Computed values

Within r²SCAN, LiBC (lithium borocarbide) (P6_3/mmc) (at 300 K) is found to have a lattice contribution to the thermal conductivity parallel to a of 130 W m⁻¹ K⁻¹, a κ_lat (b axis) of 130 W m⁻¹ K⁻¹ and a κ_L,c of 27 W m⁻¹ K⁻¹.
Within r²SCAN, BaCaGe (barium calcium germanide) (P4/nmm) (at 600 K) is found to have a lattice contribution to the thermal conductivity of 0.85 W m⁻¹ K⁻¹, an isotopically pure lattice thermal conductivity of 0.86 W m⁻¹ K⁻¹, a lattice contribution to the thermal conductivity with 100 nm grains of 0.76 W m⁻¹ K⁻¹, a phonon thermal diffusivity D_ph of 0.71 mm²/s, a constant-volume heat capacity of 1.21 MJ/(m³ K) and a heat-capacity-weighted anharmonic linewidth (% of frequency) of 6.2.
Ni(VO)2(PO4)2 (P2_1/c) (at 600 K) was studied in r²SCAN+U, where its lattice contribution to the thermal conductivity parallel to a equals 3.1 W m⁻¹ K⁻¹, its κ_lat (b axis) equals 3.1 W m⁻¹ K⁻¹ and its κ_L,c equals 2.4 W m⁻¹ K⁻¹.
diboron trioxide-I (at 300 K) was studied in r²SCAN, where its lattice contribution to the thermal conductivity equals 8.9 W m⁻¹ K⁻¹, its isotopically pure lattice thermal conductivity equals 9.2 W m⁻¹ K⁻¹, its lattice contribution to the thermal conductivity with 100 nm grains equals 7.3 W m⁻¹ K⁻¹, its phonon thermal diffusivity D_ph equals 3.9 mm²/s, its constant-volume heat capacity equals 2.25 MJ/(m³ K) and its heat-capacity-weighted anharmonic linewidth (% of frequency) equals 1.1. As measured, B2O3 (amorphous) has a thermal conductivity of 0.58 W/(m K) (300 K).
CuSeO4 (cupric selenate) (Pnma) (at 300 K) was studied in r²SCAN, where its lattice contribution to the thermal conductivity parallel to a equals 2.9 W m⁻¹ K⁻¹, its κ_lat (b axis) equals 2.6 W m⁻¹ K⁻¹ and its κ_L,c equals 2.2 W m⁻¹ K⁻¹.
P2S3 (diphosphorus trisulfide) (Pmn2_1) (at 600 K) was studied in r²SCAN+rVV10, where its lattice contribution to the thermal conductivity equals 2.1 W m⁻¹ K⁻¹, its isotopically pure lattice thermal conductivity equals 2.1 W m⁻¹ K⁻¹, its lattice contribution to the thermal conductivity with 100 nm grains equals 1.8 W m⁻¹ K⁻¹, its phonon thermal diffusivity D_ph equals 1.3 mm²/s, its constant-volume heat capacity equals 1.60 MJ/(m³ K) and its heat-capacity-weighted anharmonic linewidth (% of frequency) equals 2.9.
ZnAs2O4 (P21/c) (at 300 K) was studied in r²SCAN+rVV10, where its lattice contribution to the thermal conductivity parallel to a equals 4.5 W m⁻¹ K⁻¹, its κ_lat (b axis) equals 4.0 W m⁻¹ K⁻¹ and its κ_L,c equals 1.7 W m⁻¹ K⁻¹.
Within r²SCAN, Sr2CaF6 (strontium calcium fluoride) (Immm) (at 300 K) is found to have a lattice contribution to the thermal conductivity parallel to a of 5.6 W m⁻¹ K⁻¹, a κ_lat (b axis) of 5.1 W m⁻¹ K⁻¹ and a κ_L,c of 5.1 W m⁻¹ K⁻¹.
AgGaSe2 (P-4m2) (at 300 K) was studied in r²SCAN+rVV10, where its lattice contribution to the thermal conductivity parallel to a equals 1.4 W m⁻¹ K⁻¹, its κ_lat (b axis) equals 1.4 W m⁻¹ K⁻¹ and its κ_L,c equals 0.72 W m⁻¹ K⁻¹. When AgGaSe2 (I-42d) is measured, the thermal conductivity is 1.1 W/(m K) (single crystal, in the basal plane) and the thermal conductivity is 1 W/(m K) (single crystal, along c).
Within r²SCAN+rVV10, AgInTeS (Cc) (at 300 K) is found to have a lattice contribution to the thermal conductivity of 0.89 W m⁻¹ K⁻¹, an isotopically pure lattice thermal conductivity of 0.90 W m⁻¹ K⁻¹, a lattice contribution to the thermal conductivity with 100 nm grains of 0.63 W m⁻¹ K⁻¹, a phonon thermal diffusivity D_ph of 0.64 mm²/s, a constant-volume heat capacity of 1.39 MJ/(m³ K) and a heat-capacity-weighted anharmonic linewidth (% of frequency) of 5.1.
Within r²SCAN, YAgCr2O8 (yttrium silver chromium oxide) (I-4) (at 600 K) is found to have a lattice contribution to the thermal conductivity parallel to a of 1.6 W m⁻¹ K⁻¹, a κ_lat (b axis) of 1.6 W m⁻¹ K⁻¹ and a κ_L,c of 1.2 W m⁻¹ K⁻¹.
Within r²SCAN, pyrite FeS2 (Pa-3) (at 300 K) is found to have a lattice contribution to the thermal conductivity of 43 W m⁻¹ K⁻¹, an isotopically pure lattice thermal conductivity of 46 W m⁻¹ K⁻¹, a lattice contribution to the thermal conductivity with 100 nm grains of 27 W m⁻¹ K⁻¹, a phonon thermal diffusivity D_ph of 17 mm²/s, a constant-volume heat capacity of 2.56 MJ/(m³ K) and a heat-capacity-weighted anharmonic linewidth (% of frequency) of 0.18. Experiment gives it a thermal conductivity of 47.8 W/(m K) (single crystal, 295 K).